Computed values

At the r²SCAN level, hexagonal ScCo5 (P6/mmm) shows a magnetization of 1.18 T.
According to GGA-PBEsol, the (111) surface plane of tetragonal LiTaGa2 (P4/mmm) has a surface energy σ of 1.54 J m⁻².
At the HSE06 + spin-orbit coupling level, conduction electrons in monoclinic Li2ZrF6 (C2/c) (remark: The electrons are so heavy that they may hop rather than move in bands, which the calculation assumes) shows a S (900 K, doping 1e+18 cm⁻³) of -829 μV/K, a S (900 K, doping 1e+19 cm⁻³) of -631 μV/K, a S (900 K, doping 1e+20 cm⁻³) of -432 μV/K and a S (900 K, doping 1e+21 cm⁻³) of -230 μV/K.
At the r²SCAN level, orthorhombic Ru2Ir2Co (Immm) shows a ρ_calc of 16.09 g/cm3, a ⟨dNN⟩ of 2.558 angstrom, a unit-cell edge length a of 2.681 angstrom, a b lattice parameter of 3.744 angstrom, a c of 13.28 angstrom and an Ir-site bond length averaged over the 12 nearest neighbours of 2.691 angstrom.
According to GGA-PBEsol, tetragonal V4Rh4Ga2BiSb (I-4) has a lowest Γ-point phonon frequency excluding acoustic modes (imaginary reported as negative) of 73.68 cm-1.
At the r²SCAN+rVV10 shifted to the HSE06 gap level, AlTeBr (C2/m) shows a long-wavelength index of refraction of 2.19, an optical dielectric constant of 4.80, a n(589 nm) of 2.30, a long-wavelength refractive-index anisotropy of 0.139, an optical birefringence at 589 nm of 0.200 and an Abbe number (νd) of 15.
At the GGA-PBEsol level, wurtzite CdTe (P63mc) shows an atomic volume of 34.4 Å³/atom. Experimentally, CdTe (F-43m) has a volume of 34.01 Å³/atom (diffraction).
According to r²SCAN, tetragonal Ti9Co2Ru18B8 (P4/mbm) has a Bader partial charge averaged over Ti sites of 1.49 e, a Bader partial charge averaged over Co sites of 0.36 e, a Bader partial charge averaged over Ru sites of -0.67 e and a Bader partial charge averaged over B sites of -0.25 e.
At the r²SCAN level, tetragonal ZnBeTe2 (I-42d) shows a bulk modulus B0 of 54 GPa.
According to r²SCAN, tetragonal Co12In4C3 (P4/mmm) has a magnetization of 0.13 T and a spin polarisation at the Fermi level of 2 %.
At the HSE06+BSE level, cubic Li2O (Fm-3m) (+2.4% strain along [110], no Poisson relaxation) shows an exciton binding energy (lowest direct state) of 0.954 eV, a spectral position of the lowest-energy bright exciton of 5.949 eV and a refractive index n at 589 nm with electron-hole interaction of 1.839. Experiment gives unstrained Li2O (Fm-3m) a refractive index of 1.64 (at 590 nm).
According to r²SCAN, the (112) surface of LaPdCd2 (Cmcm) (ending in PdCd over LaCd) has a surface energy σ of 0.97 J m⁻².
At the r²SCAN+rVV10 level, tetragonal BaSrS2 (P4/nmm) shows a vibrational Helmholtz free energy at 50 K of 26 meV atom⁻¹, a vibrational Helmholtz free energy at 100 K of 22 meV atom⁻¹, a vibrational Helmholtz free energy at 200 K of 0.0 meV atom⁻¹, a vibrational Helmholtz free energy at 298 K of -33 meV atom⁻¹, a vibrational Helmholtz free energy at 600 K of -177 meV atom⁻¹ and a vibrational Helmholtz free energy at 1000 K of -429 meV atom⁻¹.
At the r²SCAN level, hexagonal YHg3 (P63/mmc) shows an atomic volume of 23.4 Å³/atom. As measured, it has a volume of 22.56 Å³/atom (diffraction).
According to r²SCAN, Hf2Fe3Co (R-3m) has a shortest Fe–Co distance of 2.47 angstrom and a shortest Hf–Fe distance of 2.89 angstrom.
According to r²SCAN, rhombohedral RbBe2(BO3)F2 (R32) has a bulk modulus B0 of 56 GPa.